Within PBEsol, rock-salt ScN in Fm-3m (uniaxially strained by +1.6% along [110]) is found to have a volume of 11 Å³/atom. In experiments on unstrained ScN (Fm-3m), the volume is 11.46 Å³/atom (diffraction). NaBi in P4/mmm was studied in PET-OMAD-S (machine-learned potential), where its volume equals 28 Å³/atom. Within LDA, rock-salt TaC (pressure: 4 GPa) is found to have a volume of 11 Å³/atom. When TaC (Fm-3m) at ambient pressure is measured, the volume is 11.04 Å³/atom (diffraction). InAlSb2 in P-4m2 (+2% biaxial strain in the (110) plane) was studied in PBEsol, where its volume equals 32 Å³/atom. Within r2SCAN+D4, NH4PCl4 in C2/m is found to have a volume of 18 Å³/atom. Within PET-MAD-S 1.6 (machine-learned potential), NaTl-type ZnLi in Fd-3m is found to have a volume of 14 Å³/atom. Experiment gives it a volume of 15.14 Å³/atom (diffraction). A15 AuTa3 in Pm-3n was studied in PBE, where its volume equals 18 Å³/atom. In the lab, it shows a volume of 17.78 Å³/atom (diffraction). Within LDA, rock-salt ZrN in Fm-3m is found to have a volume of 12 Å³/atom. Experiment gives it a volume of 11.99 Å³/atom (diffraction). Within LDA, Al2NP in R3m is found to have a volume of 15 Å³/atom. monoclinic SiAs in C2/m was studied in r2SCAN, where its volume equals 24 Å³/atom. Within r2SCAN, IrPS in Pmn21 is found to have a volume of 16 Å³/atom. ordered Sr1.5Ca1.5Cd in P4/mmm was studied in r2SCAN, where its volume equals 40 Å³/atom.